Mn2Co4GaSi (P4/mmm) by r2SCAN => volume per atom 11 Å3/atom
RaAl2Po2Te2 (Cccm, orthorhombic) by r2SCAN+rVV10 => volume per atom 38 Å3/atom
Ga2AsSeBr (Cmc2_1, orthorhombic) by rev-vdW-DF2 => volume per atom 26 Å3/atom
AlB2-type molybdenum diboride by PBE => volume per atom 9 Å3/atom; vs lab value: volume = 8.14 Å³/atom (diffraction)